Compound & Space group & System & Method & Result & experimental value \\
\hline
sodium tetrachloropalladate(II) & P4/m & - & r2SCAN, of the electrons alone, at long wavelengths & RI 1.710; birefringence Δn 0.190 & - \\
MgCdSnSe4 & Pnma & - & r2SCAN & net magnetic moment μ 0.0 μ_B/atom & - \\
rocksalt potassium bromide & - & - & PBE+D4 & calculated electronic band gap 4.4 eV & band gap 7.5 eV (NaCl structure, approximate value) \\
TiRu3Al2 & P-3m1 & - & PBEsol & frequency of the lowest Γ-point optical mode (negative values denote imaginary frequencies) 176.4 cm^-1; phonon-limited basal-plane resistivity at 300 K 14.12 μΩ-cm; 300 K lattice-scattering resistivity along c 17.42 μΩ-cm; EPC constant λ 0.268; electron mean free path at 300 K 8.125 nm & - \\
Th2Re2Si2C & C2/m & - & r2SCAN & E_form -0.7 eV atom⁻¹ & - \\
alpha-Sn & Fd-3m & at 2 GPa & r2SCAN+rVV10 & average volume per atom 34 Å^3/atom & Sn (Fd-3m) at ambient pressure: volume 34.19 Å³/atom (diffraction) \\
TiGa2 & I4/mmm & on the lattice of TiAl2 & r2SCAN & mean nearest-neighbor separation 2.762 Å; mean distance between the gallium site and the 12 closest atoms 2.843 Å & - \\
magnesium antimonide & P-3m1 & at 2 GPa & GW (G₀W₀@PBE) & calculated electronic band gap 0.5 eV & Mg3Sb2 (α, P-3m1) at ambient pressure: band gap 0.82 eV (298 K) \\
SrCu2GeSe4 & Ama2 & - & r2SCAN & calculated electronic band gap 0.9 eV & - \\
NaLu5C2O4 & C2/m & - & r2SCAN & crystallographic density Dx 10.03 g/cm3; energy relative to competing phases 24 meV atom⁻¹; cohesive energy of the solid 6.47 eV atom⁻¹; electronic density of states at the Fermi level N(EF) 0.02 per eV per atom & - \\
Pb3GeO8 & Immm & - & PBE & average volume per atom 13 Å^3/atom & - \\
Ca2MnI6 & R-3 & - & r2SCAN+rVV10 & largest atom-resolved magnetic moment 4.58 μ_B; net magnetization 0.00 T; energy advantage of parallel spin alignment over the best alternative arrangement -1 meV per magnetic atom & - \\
ScAl2N3 & P3m1 & - & GW (G₀W₀@PBE) & calculated electronic band gap 4.1 eV & - \\
Rb2VF4 & I4/mmm & - & r2SCAN+U & crystallographic density Dx 4.10 g/cm3; energy relative to competing phases -7 meV atom⁻¹ & - \\
cubic potassium bismuthide & - & - & GW (G₀W₀@PBE) & calculated lowest direct band-gap energy E_dir 0.689 eV & - \\
Y3Mn2As2F7 & Imm2 & - & r2SCAN+U & crystallographic density Dx 4.75 g/cm3; energy relative to competing phases 37 meV atom⁻¹ & - \\
TlMn3CrO8 & R-3m & - & r2SCAN & crystallographic density Dx 4.73 g/cm3; energy relative to competing phases 16 meV atom⁻¹; cohesive energy of the solid 4.89 eV atom⁻¹ & - \\
ordered K0.25Na0.75MgSb & I4mm & - & PBEsol & crystallographic density Dx 3.396 g/cm3; mean nearest-neighbor separation 3.024 Å; a 6.586 Å; c lattice constant 15.61 Å; average distance from Na to its 13 nearest neighbors 3.658 Å; average distance from K to its 13 nearest neighbors 3.668 Å & - \\
ZrTaCN & P4/mmm & - & PET-OMAD-S (machine-learned potential) & bulk modulus K 270 GPa & - \\
Sc3Ti2Pt3C & P63/mcm & - & r2SCAN & E_form -1.0 eV atom⁻¹ & - \\
Al2SbP & P-4m2 & - & PBE & bulk modulus K 63 GPa & - \\
LiCaP & P63/mmc & - & r2SCANh & E_form -1.2 eV atom⁻¹ & - \\
SrNiSn2 & Cmcm & - & r2SCAN, from the optical spectrum & Drude plasma frequency 4.38 eV & - \\
YRh3Si2 & Cccm & - & r2SCAN+rVV10 & transport spin polarisation Pt (negative for minority spin) 0.0 %; rms Fermi velocity 5.11 10⁵ m/s; smallest principal plasma frequency 2.22 eV; resistivity–mean free path product 29.6 10⁻¹⁶ Ω m²; (ρλ)_min (best transport axis) 18.1 10⁻¹⁶ Ω m²; ρ0λ along the worst transport axis 45.8 10⁻¹⁶ Ω m² & - \\